Measured properties

CaCN2 (F5_1 type, R-3m, hexagonal axes, Z = 3) by measurement -> cell volume V 174 Å³
Ag2HgI4 (I-4, Z = 2, powder) by measurement -> cell volume V 496 Å³
CaMg(CO3)2 (dolomite, R-3, hexagonal axes, Z = 3) by measurement -> cell volume V 324 Å³
Lu2Te2S2O13 (P-1, Z = 2, 100 K, diffraction) by measurement -> cell volume V 543 Å³